| Compound | Space group | Case | Functional | Remark | Result | measured |
|---|---|---|---|---|---|---|
| MoSeTe | P6_3mc, #186 | - | DFT-HSE06 | - | theoretical min. direct gap 1.63 eV; theoretical band gap in the presence of spin-orbit coupling 1.12 eV | - |
| InGa4Al2P7 | R3m | - | PET-OMat-S (machine-learned potential) | - | lowest zone-center optical phonon frequency (negative if imaginary) 41.37 cm^-1; average lattice thermal conductivity at 300 K 30.03 W/(m K); κL perpendicular to c at 300 K 34.80 W/(m K); κL along the c axis at 300 K 20.49 W/(m K); average lattice thermal conductivity of the isotopically pure crystal at 300 K 30.74 W/(m K) | - |
| ordered Mg0.25Cd0.5Zn0.25Se | Pmm2, #25 | - | DFT-HSE06 | - | theoretical minimum direct energy gap 2.134 eV | - |
| NTe | Cmcm | started as Cmcm | MACE-MPA-0 (machine-learned potential) | doubtful: it includes the strain energy of another functional's geometry | formation enthalpy 0.9 eV per atom | - |
| AlGaGeMg | Pm, #6 | - | DFT-r2SCAN | - | unscreened Drude ħω_p 6.88 eV; smallest principal value of unscreened ħω_p 4.64 eV; lowest volume plasmon energy Ep 14.65 eV; LSPR quality factor −ε′/ε″ (λ = 633 nm) 0.16; fraction of incident sunlight absorbed by an opaque specimen 27 %; luminous transmittance T_lum for a 10 nm thin film 7 % | - |
| a-Si0.66Al0.34OxNy (N/(N+O) = 0.64) | - | - | r2SCAN+rVV10 | a learned potential made the glass | mass density 2.965 g/cc; modulus of elasticity in tension 196.809 GPa; mean cation coordination number 4.081; average bond distance 1.762 Å; formation energy per atom -1.762 eV per atom | - |
| BrF6Pu | C2/m, #12 | - | r2SCAN+rVV10 | - | dNN(Br–F) 1.99 Å; dNN(Pu–F) 2.00 Å | - |
| Ge3Mg3Pt2 | Cmcm, #63 | - | DFT-r2SCAN | - | Fermi-level density of states g(EF) in the presence of SOC 0.28 per eV per atom | - |
| BiMoNaO8W | I-4, #82 | - | DFT-r2SCAN | - | theoretical band gap Eg 3.0 eV | BiMoNaO8W (alloy, I41/a): band gap 3.24 eV (optical absorption) |
| ordered Cd0.5Zn0.5Te | I-42d, #122 | point defect Sm_Cd, at the allowed chemical potentials that minimize its formation energy | r2SCAN+rVV10 with HSE06 band edges | - | defect formation energy ΔHD,q (q = +1, EF = EV) 0.40 eV; defect formation energy ΔHD,q (q = 0, EF = EV) 2.26 eV; defect formation energy ΔHD,q (q = -1, EF = EV) 4.17 eV | - |
| ordered CdSe0.25S0.75 | Pmn2_1, #31 | - | r2SCAN+rVV10 | - | gravimetric heat capacity at constant volume (298 K) 0.299 J/g·K | - |
| Al3TiZr2 | P6_3/mmc, #194 | neutral point defect Zr_Ti, 36-atom supercell | BEEF-vdW | - | electronic density of states near the Fermi level (within about 0.4 eV) 0.939 states/eV per atom | - |